DFT results

orthorhombic CoAgCa2N2 (Pmmm); r2SCAN; principal EFG component Vzz at the Co site -1.77 ×10²¹ V/m²; η of the EFG at Co 0.89; magnitude of CQ(Co) 17.9 MHz; highest zero-field quadrupole resonance frequency of the Co nuclei 3.51 MHz
B20 MnGe, uniaxial strain ε = +3% along [001]; PBEsol+DMFT; calculated bandgap energy 0.00 eV; vs observed: unstrained MnGe (P213): band gap = 0 eV (a metal, no gap)
rhombohedral perovskite AlLaO3, vacancy-vacancy pair (V_Al–V_O); PBE0 (remark: the host may rearrange around v_Al–v_O(+1); the host may rearrange around v_Al(-1); a level of v_Al–v_O may be missing); complex binding energy ((V_Al-V_O)[1+] formed from V_Al[1-] + V_O[2+], positive if bound) 1.86 eV
CaMn2P2 (P-3m1); r2SCAN; vibrational Helmholtz energy A_vib at 50 K 39 meV per atom; vibrational Helmholtz energy A_vib at 100 K 37 meV per atom; vibrational Helmholtz energy A_vib at 200 K 23 meV per atom; vibrational Helmholtz energy A_vib at 298 K -1 meV per atom; vibrational Helmholtz energy A_vib at 600 K -116 meV per atom; vibrational Helmholtz energy A_vib at 1000 K -328 meV per atom